| Crystal | Space group | Case | Functional | Remark | Formation enthalpy [eV atom⁻¹] | expt. |
|---|---|---|---|---|---|---|
| Br6Hg3Te2Zr | P2_1/c | - | r2SCAN+rVV10 | - | -0.92 | - |
| monoclinic MnS4Sb2 | C2/m | - | r2SCAN+rVV10 | - | -0.54 | - |
| cubic SrHfO3 | Pm-3m | - | HSE06 | - | -3.42 | SrHfO3 (Pnma): formation enthalpy -1784 kJ/mol, or -3.697 eV/atom (298 K, Kubaschewski's thermochemical tables) |
| 1T-TiS2 | P-3m1 | - | vdW-DF-cx | - | -1.40 | formation enthalpy -97.3 kcal/mol (α, 298 K) |
| BaHgPd | P-6m2 | - | r2SCAN | - | -0.62 | - |
| Ca5GeRu2 | I4/mcm | - | r2SCAN | - | -0.12 | - |
| ZrGeSi4N8 | Pm | - | vdW-DF-C09 | doubtful: it includes the strain energy of another functional's geometry | -1.12 | - |
| CuF6Ga | R-3 | - | PBE | - | -1.93 | - |
| hematite (ferric oxide) | - | - | r2SCANh | - | -1.83 | formation enthalpy -824.2 kJ/mol (haematite, 298.15 K) |
| InPdSc | P-62m | - | r2SCAN | - | -0.81 | - |
| Ni6AlSn2 | P-62m | - | PBE | - | -0.18 | - |
| CdO2Zn | P3m1 | - | HSE06 | - | -1.23 | - |
| Sn2CuIn | P-6m2 | - | PBE | doubtful: it includes the strain energy of another functional's geometry | 0.17 | - |
| AgCuGe2 | P-3m1 | - | WC | - | 0.10 | - |
| GdKTe4 | P4/nbm | - | r2SCAN | - | -1.10 | - |
| BaLi2Sn | Fm-3m | - | r2SCAN | - | -0.52 | - |
| B3Nb | P6/mmm | - | r2SCAN | - | -0.46 | - |
| sodium gallate | R-3m | - | r2SCAN | - | -2.04 | - |
| La3Pt2Sn3 | P-6 | - | r2SCAN | - | -1.01 | - |
| LiMgTl2 | R-3m | - | r2SCAN | - | -0.11 | - |
| Fe2Sc3Si4Ti | Cm | - | r2SCAN | - | -0.69 | - |
| BeKSb | P6_3/mmc | - | PBEsol | - | -0.23 | - |
| C15 HfW2 | Fd-3m | - | PBEsol | - | -0.16 | - |
| SbTa | I4_1md | treated as non-magnetic | r2SCAN | - | 0.02 | - |